Computed values

We ran r²SCAN+rVV10 on CsCuAm2S4 (space group Cmcm) and found that its sizes of spin moments (with spin-orbit coupling, Cu) is 0.14 μB, its sizes of spin moments (with spin-orbit coupling, Am) is 5.71 μB and its net spin moment (with spin-orbit coupling) is 11.70 μB per formula unit. When rhombohedral W3Mo3Al2 (space group R32) is calculated with r²SCAN, the mean Bader charge (W) is -0.72 e, the mean Bader charge (Mo) is -0.24 e and the mean Bader charge (Al) is 1.44 e. We ran r²SCAN on monoclinic Pd5Si (space group Cm) and found that its elastic constant (C46) is 6.7 GPa. We ran r²SCAN+rVV10 with HSE06 band edges on N on Se's site in monoclinic InSe (space group C2/m) and found that its zero phonon line (electron capture at charge 0) is 1.26 eV, its relaxation energy (electron capture at charge 0) is 0.44 eV, its mean phonon energy (electron capture at charge 0) is 20 meV, its lower bound on the Huang Rhys factor (electron capture at charge 0) is 21.6, its classical barrier to nonradiative capture (electron capture at charge 0) is 0.38 eV and its emission peak if radiative (electron capture at charge 0) is 0.82 eV. When tetragonal CsRbTl2I8 (space group I-4) is calculated with r²SCAN+rVV10, the calculated least direct gap with spin-orbit coupling is 1.38 eV. We ran r²SCAN on hexagonal yttrium fluoride (space group P6_3/m) (temperature: 600 K) and found that its median free path (heat carriers) is 9.3 nm, its median speed (heat carriers) is 3.0 km/s and its median lifetime (heat carriers) is 2.9 ps. We ran r²SCAN on tetragonal Sr5Cd4In (space group P4/mmm) and found that its electrons per atom (filled shells, Cd 4d) is 10, its band centre from the Fermi level (filled shells, Cd 4d) is -8.94 eV, its electrons per atom (filled shells, In 5s) is 1.7, its band centre from the Fermi level (filled shells, In 5s) is -5.07 eV, its electrons per atom (filled shells, In 5p) is 2.9 and its band centre from the Fermi level (filled shells, In 5p) is -1.11 eV. When SnO2-SiO2-In2O3 glass (molar ratio 60.2:32.3:7.5) is calculated with r²SCAN+rVV10 (remark: a learned potential made the glass), the Cahill-Pohl minimum thermal conductivity at 300 K is 0.93 W/(m K), the Cahill-Pohl minimum thermal conductivity at high temperature is 1.0 W/(m K), the longitudinal speed of sound is 4.98 km/s and the transverse speed of sound is 2.70 km/s. When tetragonal Ag2HgGeTe4 (space group I-4) is calculated with MACE-MPA-0 (machine-learned potential), the lowest optical phonon at the zone centre (negative if imaginary) is 27.44 cm⁻¹. We ran r²SCAN on AlF3 (space group Cmmm) and found that its energy of formation is -3.82 eV/atom. Experiment gives AlF3 (R-3c) a formation enthalpy of -3.9136 eV/atom (single crystal, 298.15 K, fluorine combustion calorimetry). We ran r²SCAN+rVV10 with HSE06 band edges on a Cd antisite on the Zn site in tetragonal CdZnTe2 (space group P-4m2) (at the allowed chemical potentials that minimize its formation energy) and found that its formation energy with Fermi level at valence band top (charge 0) is -0.01 eV. We ran r²SCAN with HSE06 band edges on the IrSn–3C-SiC(100) interface (remark: this method failed its lab check) and found that its electron barrier is 0.94 eV and its hole barrier is 1.28 eV. We ran SevenNet-0 (machine-learned potential) on hexagonal potassium bifluoride (space group P6_3/mmc) (lattice parameters set to TlHF2 values) and found that its bulk modulus is 10 GPa. As measured, unstrained KHF2 (I4/mcm) has a bulk modulus of 25.1 GPa (powder). When tetragonal BiMnIrO6 (space group P4_2nm) (temperature: 300 K) is calculated with r²SCAN+U, the frequency below which heat is carried in 100 nm grains (50%) is 75 cm-1 and the frequency below which heat is carried in 100 nm grains (90%) is 245 cm-1. We ran optB86b-vdW on monoclinic ZrSn2Se6 (space group C2/m) and found that its calculated band gap is 0.00 eV. We ran r²SCAN on orthorhombic TiRhSi (001) (space group Pnma) (terminated by Rh over Si) and found that its tensile surface stress averaged over directions is 3.0 N/m. We ran r²SCAN with spin–orbit coupling on monoclinic C10H18N2O6 (space group P2_1) and found that its valence spin splitting is 2 meV and its conduction spin splitting is 0.00 meV. When tetragonal AgGaGeSe4 (space group I-4) is calculated with r²SCAN+rVV10 and r²SCAN, the electron Frohlich coupling is 0.422, the electron polaron binding is 10 meV, the electron polaron mass is 0.23 m_e, the hole Frohlich coupling is 1.15, the hole polaron binding is 28 meV and the hole polaron mass is 1.8 m_e. We ran r²SCAN on Ta5GeB2 (space group I4/mcm) and found that its ratio of the second-greatest to the greatest of the three principal plasma energies is 1, its share of sunlight that a flat surface absorbs is 46 %, its transmittance of daylight through a film 200 nm thick is 0.00 %, its plasmonic quality −ε1/ε2 at 555 nm is 0.00, its reflectance at 555 nm is 49 % and its contrast of the reflectance between polarisations at 555 nm is 6 points. When tetragonal NbPd7 (100) (space group I4/mmm) (3.9 Å slab) is calculated with HSE06, the calculated band gap is 0.00 eV. We ran r²SCAN on cubic TiMnCoSi (space group F-43m) (temperature: 600 K) and found that its cubic forces at classical thermal displacements percent of harmonic is 13, its four phonon percent of heat carrying phonons scattering is 16 and its tunnelling percent of conductivity is 1. When cubic IrPS (space group P2_13) is calculated with WC (remark: doubtful: it includes the strain energy of another functional's geometry), the energy of formation is -0.84 eV/atom. We ran r²SCAN on Mg2HgZnS4 (space group I-42m) (remark: signs depend on the cell's orientation) and found that its electrons' part of the Pockels coefficient (r63) is 1.61 pm/V and its electrons' part of the Pockels coefficient (r41) is 1.72 pm/V. We ran r²SCAN on trigonal Bi2ZnO6 (space group P-31m) and found that its shear modulus is 40.3 GPa, its Young's modulus is 109 GPa, its Poisson ratio is 0.35, its density is 8.36 g/cm³, its hydrostatic bulk modulus is 113 GPa and its universal anisotropy index is 1.4.